{"compound": "wolframite-type magnesium molybdate", "space_group": "P2/c", "system": "biaxially strained by -3.6% in the (001) plane", "method": "HSE06", "computed band gap [eV]": 3.94, "observed": "MgMoO4 (C2/m): optical gap = 4.97 eV (the energy at which the edge's Urbach tails converge, from 100 to 500 K, by optical absorption, on a single crystal)"}
{"compound": "NaSm3SiS7", "space_group": "P63", "method": "HSE06", "remark": "4f levels left out", "computed band gap [eV]": 2.90}
{"compound": "HgLi2GeO4", "space_group": "Pmn2_1", "method": "HSE06", "computed band gap [eV]": 2.89}
{"compound": "tetradymite-type Hf2PTe2", "space_group": "R-3m", "method": "BEEF-vdW", "computed band gap [eV]": 0.00}
{"compound": "Al4Ga2P3Sb3", "space_group": "P-4m2", "method": "r2SCAN", "computed band gap [eV]": 0.80}
{"compound": "ZrUK2O6", "space_group": "Fm-3m", "method": "HSE06", "computed band gap [eV]": 3.87}
{"compound": "In2AuPdRh", "space_group": "Cmmm", "method": "r2SCAN", "computed band gap [eV]": 0.00}
{"compound": "Fe2LiCsBr8", "space_group": "C2/m", "method": "HSE06", "computed band gap [eV]": 2.86}
{"compound": "Sc6As2Te3S", "space_group": "C2/m", "method": "HSE06", "computed band gap [eV]": 0.00}
{"compound": "Bi3TeO7", "space_group": "C222_1", "method": "HSE06", "computed band gap [eV]": 0.00}
{"compound": "SnNi5Se2", "space_group": "I4/mmm", "method": "HSEsol", "computed band gap [eV]": 0.00}
{"compound": "C20H16Br2", "space_group": "P-1", "system": "P = 6 GPa", "method": "DD-r²SCANH", "computed band gap [eV]": 4.51}
{"compound": "α-PbO2-type germanium oxide", "method": "GW (G0W0 from r²SCAN)", "computed band gap [eV]": 4.61, "observed": "GeO2 (amorphous): optical gap = 5.6 eV (absorption edge, fused glass)"}
{"compound": "InAgTeS4", "space_group": "Imma", "method": "HSE06", "computed band gap [eV]": 1.22}
{"compound": "TlCO2H", "system": "(001) film, about 9 Å thick, with Se for the outermost O", "method": "PBEsol", "computed band gap [eV]": 1.92}
{"compound": "Zn4AgInLa6", "space_group": "I4/mmm", "system": "uniaxial [001] strain of +2.4%", "method": "HSE12", "computed band gap [eV]": 0.00}
{"compound": "Mo2WCo3AlGe2", "space_group": "Pm", "method": "PBEsol", "computed band gap [eV]": 0.00}
{"compound": "C10H21ClCuN3Si", "space_group": "P-1", "method": "HSE06", "computed band gap [eV]": 5.04}
{"compound": "NbTaAu2Ag4S8", "space_group": "P-4m2", "method": "HSE06", "computed band gap [eV]": 2.14}
{"compound": "GaCoDy", "space_group": "Pnma", "method": "r2SCAN", "remark": "4f levels left out", "computed band gap [eV]": 0.00}
{"compound": "Ti3Re2Pt", "space_group": "P4/mmm", "method": "r2SCAN", "computed band gap [eV]": 0.00}
{"compound": "CdFCl", "space_group": "R-3m", "method": "HSE06+D3(BJ)", "computed band gap [eV]": 4.63}
{"compound": "C21H14N2OS", "space_group": "P-1", "method": "HSE06", "computed band gap [eV]": 3.59}
{"compound": "InAl4P2As3", "space_group": "Cm", "system": "(010) surface, 6.0 Å film", "method": "PBEsol", "computed band gap [eV]": 0.39}